| compound | space group | case | measured | functional | volume per atom [Å3/atom] |
|---|---|---|---|---|---|
| CaSbO2Cl | P21/m | -2% biaxial strain in the (001) plane | - | r2SCAN | 19 |
| BaCrF₆ | No. 166 | under 12 GPa pressure | BaCrF6 (R-3m) at ambient pressure: volume = 13.83 Å³/atom (diffraction) | r²SCAN+rVV10 | 12 |
| TiMoSi₂ | No. 11 | - | - | r2SCAN | 14 |
| MgGeN₂ | No. 160 | uniaxially strained by +1% along [0001] | - | rev-vdW-DF2 | 12 |
| Sc₂Mn₃Ge | No. 40 | - | - | r2SCAN | 17 |
| Co3PtCu3 | R3m | - | - | PBEsol | 12 |
| Cs₃La₂NpS₆ | No. 12 | - | - | r²SCAN+rVV10 | 32 |
| SbP₃ | No. 146 | - | - | PBEsol | 22 |
| CoPt₅Sb | No. 123 | - | - | r2SCAN | 17 |
| Ba2CuF7 | C2/c | - | - | r2SCAN | 16 |
| Fe₄IrAl₅ | No. 123 | under biaxial strain of -0.8% in the (001) plane | - | PET-OMat-S (machine-learned potential) | 12 |
| SC16 GaAs | Pa-3 | +2.4% biaxial strain in the (001) plane | unstrained GaAs (F-43m): volume = 22.59 Å³/atom (diffraction) | PBEsol | 21 |